Benchmark for NaReO4 (I41/a)

Density
- calculated, PBE: 5.043 g/cm³
- calculated, r²SCAN+rVV10: 5.68 g/cm³
- calculated, optB86b-vdW: 5.44 g/cm³
- calculated, HSE06: 5.22 g/cm³
- calculated, HSEsol: 5.53 g/cm³
- calculated, r²SCANh: 5.5 g/cm³
- calculated, r2SCAN: 5.49 g/cm³
- calculated, PBEsol: 5.424 g/cm³
- lab: 5.39 g/cm³ (298 K)
- lab: 5.24 g/cm³

Heat capacity at 300 K
- calculated, PBEsol: 121 J/(K mol NaO4Re)
- lab: 133.89 J/(mol K) (heat capacity, 298 K)
- lab: 116 J/(mol K) (heat capacity, 298.15 K, low-temperature calorimetry)
- lab: 119 J/(mol K) (heat capacity, 298.15 K, calorimetry)

Formation energy
- calculated, AM05: -1.838 eV/atom
- calculated, HSE06: -1.792 eV/atom
- calculated, PBE: -1.863 eV/atom
- calculated, r2SCAN: -1.983 eV/atom
- calculated, the RPA on formation and cohesion (on r²SCAN's orbitals): -1.88 eV/atom
- calculated, SevenNet-l3i5 (machine-learned potential): -1.808 eV/atom
- calculated, MACE-MPA-0 (machine-learned potential): -1.985 eV/atom
- calculated, r²SCAN+rVV10: -1.997 eV/atom
- calculated, optB86b-vdW: -1.954 eV/atom
- calculated, r²SCANh: -1.942 eV/atom
- calculated, HSEsol: -1.803 eV/atom
- calculated, SevenNet-0 (machine-learned potential): -1.845 eV/atom
- calculated, PBEsol: -1.785 eV/atom
- lab: -1043.5 kJ/mol, or -1.8025 eV/atom (formation enthalpy)
- lab: -1057 kJ/mol, or -1.826 eV/atom (formation enthalpy, evaluated thermochemical data)
- lab: -1042 kJ/mol, or -1.8 eV/atom (formation enthalpy, 298.15 K)
- lab: -249.4 kcal/mol, or -1.803 eV/atom (formation enthalpy, 298 K)

Lattice constant c
- calculated, r2SCAN: 11.58 Å
- calculated, PBE: 11.81 Å
- calculated, PBEsol: 11.55 Å
- lab: 11.741 Å (295 K, neutron powder diffraction)
- lab: 11.74 Å (H0_4 type)

Entropy at 300 K
- calculated, PBEsol: 154.4 J/(K mol NaO4Re)
- lab: 151.5 J/(mol K) (standard entropy, 298 K)

Lattice constant a
- calculated, r2SCAN: 5.335 Å
- calculated, PBE: 5.504 Å
- calculated, PBEsol: 5.382 Å
- lab: 5.37 Å (H0_4 type)
- lab: 5.36 Å (scheelite type)
- lab: 5.362 Å (scheelite)